Computed values

According to r²SCAN+rVV10, CsBaPTe4 (space group P21/m, no. 11) has an electrons per atom (filled shells, Cs 5p) of 6.0, a band centre from the valence band top (filled shells, Cs 5p) of -8.57 eV, an electrons per atom (filled shells, Ba 5p) of 6.0, a band centre from the valence band top (filled shells, Ba 5p) of -13.09 eV, an electrons per atom (filled shells, P 3p) of 3.2 and a band centre from the valence band top (filled shells, P 3p) of -5.63 eV.

At the r²SCAN+U+rVV10 shifted to the HSE06 gap level, ordered Hf0.5Ti0.5Cl3 (space group P-31c, no. 163) shows a refractive index at 589 nm (across c) of 2.29 and a refractive index at 589 nm (along c) of 1.93.

According to r²SCAN + spin-orbit coupling, BaTe3 (space group P-421m) (remark: The undoped crystal's own electrons and holes change the coefficient by 10 μV/K or more up to 10¹⁹ per cm³ at 900 K, and the second set's often at heavier doping and lower temperature too. Those values hang on the gap, and on giving electrons and holes the same relaxation time. r2SCAN usually makes a gap too narrow. HSE06 gives these bands a gap of 1.38 eV) has a undoped carriers of each sign (600 K) of 1.3e+16 per cm³ and a undoped carriers of each sign (900 K) of 6.8e+17 per cm³.

At the DFT (r2SCAN) level, La2Pt3GaSn4 (space group P-4m2, no. 115) shows a volume of 23 Å³ per atom.

According to r²SCAN+rVV10, KAgSn2I6 (space group R3, no. 146) has a mean Bader charge (K) of 0.82 e, a mean Bader charge (Ag) of 0.42 e, a mean Bader charge (Sn) of 0.97 e and a mean Bader charge (I) of -0.53 e.

According to DFT (r2SCAN), Sr2Pd3O8 (space group C2/m, no. 12) has a mean Bader charge (Sr) of 1.65 e, a mean Bader charge (Pd) of 1.48 e and a mean Bader charge (O) of -0.97 e.

According to DFT (r2SCAN), Hf2Zr5B4N4 (space group R3m, no. 160) has a magnetic moment of 0.0 μB per atom.

At the DFT (r2SCAN) level, LiNbO3-type ZnTiO3 (space group R3c) (+1.5% biaxial strain in the (0001) plane) shows a strain normal to the (0001) plane of -1.306 %.

At the r²SCAN+rVV10 shifted to the HSE06 gap level, C17H13ClN2O (space group P-1, no. 2) shows a refractive index at long wavelengths of 1.85, an electronic permittivity of 3.43, a refractive index at 589 nm of 1.94, a birefringence at long wavelengths of 0.366, a birefringence at 589 nm of 0.426 and a Abbe number of 12.

According to r²SCAN+U, CuMn2O4 (space group P-1) has a largest atomic moment of 3.31 μB, a magnetisation of 0.00 T and a lead of parallel spins over the best other order of -69.2 meV per magnetic atom.

According to hybrid DFT (HSE06), HfTi2AlB (space group P4/mmm, no. 123) has an elastic constant C33 of 354.8 GPa, an elastic constant C44 of 87.26 GPa, a Poisson's ratio (Hill average) of 0.186, a longitudinal speed of sound in a polycrystal of 6.766 km/s, a transverse speed of sound in a polycrystal of 4.200 km/s and an elastic Debye temperature of 542.3 K.

According to r²SCAN+rVV10, americium oxybromide (AmOBr) (space group P4/nmm, no. 129) (T = 300 K) has a lattice thermal conductivity of 5.1 W/(m K), an isotopically pure lattice thermal conductivity of 5.1 W/(m K), a lattice thermal conductivity in 100 nm grains of 3.9 W/(m K), a lattice thermal diffusivity of 2.8 mm²/s, an isochoric heat capacity of 1.83 MJ/(m³ K) and a heat capacity weighted anharmonic linewidth percent of frequency of 1.5.

According to HSE06 + spin-orbit coupling, holes in ZnZrNb2O8 (space group P2) has a Seebeck coefficient at 900 K (doping 1e+18 per cm³) of 827 μV/K, a Seebeck coefficient at 900 K (doping 1e+19 per cm³) of 629 μV/K, a Seebeck coefficient at 900 K (doping 1e+20 per cm³) of 431 μV/K and a Seebeck coefficient at 900 K (doping 1e+21 per cm³) of 234 μV/K.

According to r²SCAN with HSE06 band edges, Al_i in ordered Ga0.25Al1.75O3 (space group R-3, no. 148) has a unpaired electrons (charge +3) of 0.00, a unpaired electrons (charge +2) of 1 and a unpaired electrons (charge +1) of 0.00.

At the DFT (r2SCAN) level, Sr2Ta5O9 (space group P4/mmm, no. 123) shows a bulk modulus of 213 GPa.

According to SevenNet-0 (machine-learned potential), vanadium (V) (space group Pm-3n, no. 223) has a highest zone-centre vibration of the computed cell of 226.5 cm⁻¹.

At the r²SCAN+U level, rhombohedral bismuth ferrite shows a shear modulus of 44.7 GPa, a Young's modulus of 118 GPa, a Poisson ratio of 0.32, a density of 8.29 g/cm³, a hydrostatic bulk modulus of 107 GPa and a universal anisotropy index of 2.4. In the lab, it shows a density of 8.39 g/cm³ (polycrystal, X-ray) and a bulk modulus of 100 GPa (powder, synchrotron XRD in a diamond anvil cell at room temperature).

According to r²SCAN, quasi-harmonic to first order, monoclinic aluminum niobate (space group C2/m, no. 12) has a mean linear thermal expansion at 300 K by r2SCAN of 3.5 10⁻⁶/K, a mean linear thermal expansion from 300 to 1000 K by r2SCAN of 4.9 10⁻⁶/K, a mean Grüneisen parameter at 300 K by r2SCAN of 0.79 and a thermal pressure coefficient at 300 K by r2SCAN of 1.95 MPa/K.

At the hybrid DFT (HSE06) level, Nb12O29(SeO4) (space group C2, no. 5) shows a computed least direct gap of 3.59 eV and a computed band gap with spin-orbit coupling of 3.47 eV.

At the DFT (r2SCAN) level, Pb2SmAl3O8 (space group Pn-3m) shows a bulk modulus of 108 GPa.

At the DFT (r2SCAN) level, Cs2ZrTe3 (space group Cmcm, no. 63) shows a shear modulus of 5 GPa and a Young's modulus of 12 GPa.

At the r²SCAN + spin-orbit coupling level, holes in TaIrSi (space group Pnma) (remark: The undoped crystal's own electrons and holes change the coefficient by 10 μV/K or more up to 10²¹ per cm³ at 300 K, up to 10²¹ at 600 K and up to 10²¹ at 900 K, and the second set's often at heavier doping and lower temperature too. Those values, of which some even have their sign reversed, hang on the overlap, and on giving electrons and holes the same relaxation time. HSE06 gives these bands no gap) shows a highest power factor over relaxation time (300 K) of 0.0018 ×10¹⁰ W/(m K² s), a highest power factor over relaxation time (600 K) of 0.0054 ×10¹⁰ W/(m K² s) and a highest power factor over relaxation time (900 K) of 0.0092 ×10¹⁰ W/(m K² s).

At the DFT (r2SCAN) level, FeRh2Ir8 (space group C2/m) shows a states at the Fermi level per eV per atom of its element (Fe 3d) of 0.69, a states at the Fermi level per eV per atom of its element (Rh 4d) of 1.13 and a states at the Fermi level per eV per atom of its element (Ir 5d) of 0.87.

At the DFT (r2SCAN) level, Sr2RhHfO6 (space group Fm-3m, no. 225) shows a plasma frequency of 2.01 eV, a rms Fermi velocity of 2.50 ×10⁵ m/s, a resistivity times mean free path of 31.2 ×10⁻¹⁶ Ω m² and a spin polarisation of current of -100 %.

At the DFT (r2SCAN) level, T′-phase samarium cuprate shows a bulk modulus of 157 GPa.

According to DFT (r2SCAN), RbTc(PO4)2 (space group C2/m) has a formation energy of -2.1 eV per atom.

According to r²SCAN+U, CsMgPuF6 (space group Imma) has an energy above hull of 50 meV/atom and a density of 5.63 g/cm³.

According to r²SCAN+U, A-site-ordered perovskite CaCu3Mn4O12 has a magnetic moment of 0.5 μB per atom.

According to DFT (r2SCAN), Sr4PtZr3O12 (space group P-1) has an energy above hull of 0.0 meV/atom, a cohesive energy of 6.34 eV/atom, a density of 6.23 g/cm³ and a formation energy with spin-orbit coupling of -3.140 eV/atom.

At the r²SCAN+rVV10 level, CoZnPF (space group Cmc21, no. 36) shows a formation energy of -1.2 eV per atom.

At the r²SCAN+U level, Vac_Ni^0 in La2Ni2O5 (space group C2/c, no. 15) (4a site (0, 0, 0), Ni-rich conditions) shows a change of net moment of 2 μB.

At the hybrid DFT (HSE06) level, Cs2Ca(SeO3)2 (space group R-3m, no. 166) shows a computed least direct gap of 5.97 eV and a computed band gap with spin-orbit coupling of 5.86 eV.